Computed values

| crystal | space group | case | experiment | method | result |
|---|---|---|---|---|---|
| Y2PtTe | R-3m | - | - | r²SCAN | a-axis lattice constant 4.152 Å; unit-cell parameter c 21.79 Å; mass per unit volume 7.665 g/cc; nearest-neighbor distance averaged over all atoms 2.932 Å |
| C16H12N8O2 | P-1 | - | - | r²SCAN+D3(BJ) | a-axis lattice constant 5.318 Å; unit-cell parameter c 9.272 Å; mass per unit volume 1.599 g/cc; nearest-neighbor distance averaged over all atoms 1.167 Å |
| orthorhombic Zr₂TiNb₆ | Fmmm | - | - | r²SCAN | a-axis lattice constant 4.739 Å; lattice parameter b 10.13 Å; unit-cell parameter c 14.28 Å; mass per unit volume 7.632 g/cc; nearest-neighbor distance averaged over all atoms 2.815 Å; smallest first-neighbour distance of titanium 2.963 Å |
| rhombohedral Cd₆HgSe₇ | R3m | - | - | r²SCAN | a-axis lattice constant 4.344 Å; unit-cell parameter c 74.40 Å |
| monoclinic WAs₂ | C2/m | +0.5% biaxial strain in the (001) plane | WAs2 (C2/m): a = 9.085, b = 3.318, c = 7.69 Å (powder, X-ray diffraction, on the paper's own axes) | r²SCAN | a-axis lattice constant 9.117 Å; lattice parameter b 3.365 Å; unit-cell parameter c 7.700 Å; mass per unit volume 10.79 g/cc; nearest-neighbor distance averaged over all atoms 2.549 Å; smallest first-neighbour distance of arsenic 2.444 Å |
| Ni3Ti-type TiPt₃ | - | Na atom occupying a Pt lattice site (NaPt) (site 1 of 2), 2.78% Na | - | r²SCAN | a-axis lattice constant 5.554 Å; unit-cell parameter c 9.058 Å; ⟨d⟩ from the doped site to its 12 NNs 2.802 Å; per-atom volume change ΔV/V_0 0.277 % |
| Ti₄AlN₃ MAX phase | - | B atom occupying a N lattice site (BN) (site 2 of 2), 16.7% B | - | r²SCAN | a-axis lattice constant 3.009 Å; unit-cell parameter c 23.60 Å; ⟨d⟩ from the doped site to its 6 NNs 2.172 Å; per-atom volume change ΔV/V_0 2.769 % |
| rhombohedral Zn₂SnSiO₆ | R3 | - | - | r²SCAN | a-axis lattice constant 5.060 Å; unit-cell parameter c 13.25 Å; mass per unit volume 6.334 g/cc; nearest-neighbor distance averaged over all atoms 1.861 Å; smallest first-neighbour distance of oxygen 1.791 Å; maximum first-shell O–neighbour separation r_max 2.030 Å |
| YAu2 | I4/mmm | - | a = 3.691, c = 8.959 Å (MoSi2 type) | PBEsol | a-axis lattice constant 3.683 Å; unit-cell parameter c 8.938 Å |
| monoclinic HfZrBr₈ | P2 | - | - | HSE06+D3 | a-axis lattice constant 6.597 Å; lattice parameter b 8.047 Å; unit-cell parameter c 6.876 Å; mass per unit volume 4.351 g/cc; nearest-neighbor distance averaged over all atoms 2.533 Å; ∠(a, c) of the conventional cell 108.1 degrees |
| orthorhombic PbMgSnTe₃ | Imm2 | - | - | r²SCAN | a-axis lattice constant 4.434 Å; lattice parameter b 6.366 Å; unit-cell parameter c 13.35 Å; mass per unit volume 6.459 g/cc; nearest-neighbor distance averaged over all atoms 3.059 Å |
| tetragonal SrIrNiSb₂ | P4/nmm | - | - | r²SCAN | a-axis lattice constant 4.583 Å; unit-cell parameter c 10.31 Å; mass per unit volume 8.921 g/cc; nearest-neighbor distance averaged over all atoms 2.766 Å; minimum distance between any two atoms 2.593 Å |
| tetragonal In₅P₄As | I4̄ | - | - | r²SCAN | a-axis lattice constant 9.401 Å; unit-cell parameter c 5.946 Å; mass per unit volume 4.884 g/cc; nearest-neighbor distance averaged over all atoms 2.566 Å |
| Mg2SeTe | R-3m | - | - | r²SCAN | a-axis lattice constant 4.037 Å; unit-cell parameter c 19.79 Å; mass per unit volume 4.551 g/cc; nearest-neighbor distance averaged over all atoms 2.825 Å; smallest first-neighbour distance of selenium 2.793 Å; maximum first-shell Se–neighbour separation r_max 2.793 Å |
| hexagonal Lu₅Ge₃ | P6₃/mcm | - | a = 8.24, c = 6.17 Å (hexagonal) | B3LYP | a-axis lattice constant 8.343 Å; unit-cell parameter c 6.315 Å |
| tetragonal Ru₂Ge₃ | - | - | a = 5.709 Å (tetragonal Ru2Si3 type, x-ray diffraction) | BEEF-vdW | a-axis lattice constant 5.804 Å; unit-cell parameter c 9.388 Å |